{"formula": "monoclinic Nb4Pt", "sg": "C2/m", "case": "(001) facet, 8.2 Å thin film", "xc": "TASK", "calculated band gap E_g [eV]": 0.00}
{"formula": "monoclinic AuSbSe", "sg": "Pc", "xc": "HSE06", "calculated band gap E_g [eV]": 0.67}
{"formula": "triclinic C14H12F3NO4", "sg": "P-1", "xc": "HSE06", "calculated band gap E_g [eV]": 3.23}
{"formula": "body-centered cubic Mo", "case": "(110) in-plane biaxial strain of +1.6%, no out-of-plane cell relaxation", "xc": "HSE06", "calculated band gap E_g [eV]": 0.00, "measured": "unstrained Mo (Im-3m): band gap = 0 eV (a metal, no gap)"}
{"formula": "cristobalite-type PNO", "sg": "I212121", "case": "biaxially strained by -2% in the (010) plane", "xc": "HSEsol", "calculated band gap E_g [eV]": 6.51}
{"formula": "tetragonal Nb2MoRu4Ag", "sg": "P4/mmm", "case": "biaxially strained by -3% in the (001) plane", "xc": "AM05", "calculated band gap E_g [eV]": 0.00}
{"formula": "monoclinic MgVP2O7", "sg": "P21/c", "xc": "HSE06", "calculated band gap E_g [eV]": 4.11}
{"formula": "tetragonal Mg3ZnO4", "sg": "P4/mmm", "xc": "r2SCAN", "calculated band gap E_g [eV]": 3.37}
{"formula": "monoclinic InB3N4", "sg": "Cm", "xc": "AM05", "calculated band gap E_g [eV]": 0.59}
{"formula": "Ta2V0.25Cr0.75O6", "sg": "P42/mnm", "case": "random solid solution", "xc": "HSE06", "calculated band gap E_g [eV]": 1.33}
{"formula": "YInNb2O8", "sg": "P2", "xc": "DD-r²SCANH", "calculated band gap E_g [eV]": 5.45}
{"formula": "triclinic C7H12Cl2O", "sg": "P-1", "xc": "r²SCAN+rVV10", "calculated band gap E_g [eV]": 4.13}
{"formula": "cubic In2CaGe", "sg": "Fm-3m", "case": "with the lattice vectors of Li2CaGe", "xc": "PBEsol", "calculated band gap E_g [eV]": 0.00}
{"formula": "IrPt2Cu", "sg": "R-3m", "xc": "HSE06", "calculated band gap E_g [eV]": 0.00}
{"formula": "orthorhombic Ca6Si5N2", "sg": "Pmmn", "xc": "HSE06", "calculated band gap E_g [eV]": 0.00}
{"formula": "wurtzite BP", "sg": "P63mc", "xc": "evGW0", "calculated band gap E_g [eV]": 1.97, "measured": "BP (adamantine, F-43m): band gap = 2.0 eV (300 K)"}
{"formula": "MoO(AsO4)", "sg": "P4/n", "xc": "r²SCAN+U+rVV10", "calculated band gap E_g [eV]": 2.52}
{"formula": "Ba5Sn2As6", "sg": "Pbam", "xc": "r²SCAN+rVV10", "calculated band gap E_g [eV]": 0.23}
{"formula": "calcite-type AlBO3", "xc": "DD-r²SCANH", "calculated band gap E_g [eV]": 10.12}
{"formula": "cubic Au4In7Sn", "sg": "P-43m", "xc": "r2SCAN", "calculated band gap E_g [eV]": 0.00}
{"formula": "PbHg3TeSe3", "sg": "Cm", "xc": "LDA", "calculated band gap E_g [eV]": 0.78}
{"formula": "alpha-Ga4GeO8", "sg": "C2/m", "xc": "HSE06", "calculated band gap E_g [eV]": 4.25}
{"formula": "cubic AgCu3Pd4O12", "sg": "Im-3", "xc": "r2SCAN", "calculated band gap E_g [eV]": 0.00}
{"formula": "Y6AsSe5", "sg": "C2/m", "case": "(010) surface, 18.1 Å film", "xc": "HSE12s", "calculated band gap E_g [eV]": 0.00}